Q: What does r²SCAN give for Ba$_{2}$Zn$_{15}$In$_{2}$ (No. 166)?
A: The product of resistivity and electron mean free path along the least favourable axis is 29.7 ×10⁻¹⁶ Ω m².

Task: estimate the r²SCAN result for Sc16Ge11Bi (P-4).
Answer: formation energy from the elements -0.90 eV per atom

Q: What does r²SCAN give for rhombohedral Lu6MoO12 (R-3)?
A: The formation energy from the elements is -3.53 eV per atom.

Task: estimate the PBEsol result for ZrTiMoPd (No. 216).
Answer: lowest Γ-point phonon frequency excluding acoustic modes (imaginary reported as negative) 174.7 cm^-1, λ$_{e}$-ph 0.135 and electron mean free path at 300 K 14.22 nm

Q: What does r2SCAN+rVV10 with HSE06 band edges give for nickel oxide (100) on titanium dioxide (100) (P4$_{2}$/mnm)?
A: The hole barrier from NiO into TiO$_{2}$ is 0.75 eV and the electron barrier from TiO$_{2}$ into NiO is 2.01 eV.

Task: estimate the HSE06 result for Li3NbO4 (P2/c).
Answer: calculated bandgap 5.48 eV

Task: estimate the optB86b-vdW result for rocksalt europium(II) selenide.
Answer: average volume per atom 27.5 Å3/atom
Measurements on it find a volume of 29.66 Å³/atom (diffraction).

Q: What does r2SCAN+U+rVV10 give for NiFeCl5 (C2/c)?
A: The formation energy relative to the convex hull is 92 meV/atom and the ρ is 2.92 g/cm³.

Q: What does a dielectric-dependent hybrid + SOC give for a potassium tantalate/calcium stannate heterostructure on SrTiO$_{3}$(001)?
A: The hole barrier from KTaO$_{3}$ into CaSnO$_{3}$ is 0.525 eV, the calculated E$_{g}$(KTaO$_{3}$) is 3.854 eV and the calculated E$_{g}$(CaSnO$_{3}$) is 5.189 eV.

Q: What does r2SCAN with HSE06 band edges give for the O$_{\mathrm{i}}$ defect in alpha-gallium orthoarsenate?
A: The ZPL for capture of a valence-band hole (initial charge state -1) is 3.42 eV, the Franck–Condon shift for hole capture at charge -1 is 2.33 eV, the emission maximum assuming radiative hole capture by a center of charge -1 is 1.09 eV and the emission linewidth at 300 K for hole capture by the -1 charge state is 0.85 eV.

Q: What does r²SCAN give for MnCoB$_{2}$ (No. 51)?
A: The formation energy from the elements is -0.31 eV per atom.

Task: estimate the r²SCAN result for Y$_{8}$PdCu$_{2}$ (No. 12).
Answer: unscreened plasma frequency 2.04 eV, rms electron group velocity at E$_{F}$ 2.23 ×10⁵ m/s, interconnect figure of merit ρλ 27.7 ×10⁻¹⁶ Ω m², lowest plasma frequency ω$_{p}$ 1.91 eV, largest intraband plasma frequency 2.24 eV and ρλ product along the best axis 24.8 ×10⁻¹⁶ Ω m²

Q: What does rev-vdW-DF2 give for InSbSeTe$_{2}$ (No. 160) (at p = 4 GPa)?
A: The average volume per atom is 27.6 Å3/atom.

Task: estimate the HSE06 result for a neutral Y interstitial in YMo6Se8 (R-3) (30-atom cell).
Answer: DOS near E$_{F}$ (about ±0.4 eV) 0.150 states/eV per atom

Q: What does r²SCAN give for Ta$_{3}$Cr$_{3}$C (No. 227)?
A: The formation energy from the elements is -0.21 eV per atom.

Q: What does r2SCAN shifted to the HSE06 gap give for BaBiZnF$_{7}$ (No. 14)?
A: The n(0) is 1.64, the optical permittivity ε$_{opt}$ is 2.69, the refractive index at 589 nm is 1.66, the long-wavelength refractive-index anisotropy is 0.025, the birefringence Δn at 589 nm is 0.025 and the Abbe coefficient is 53.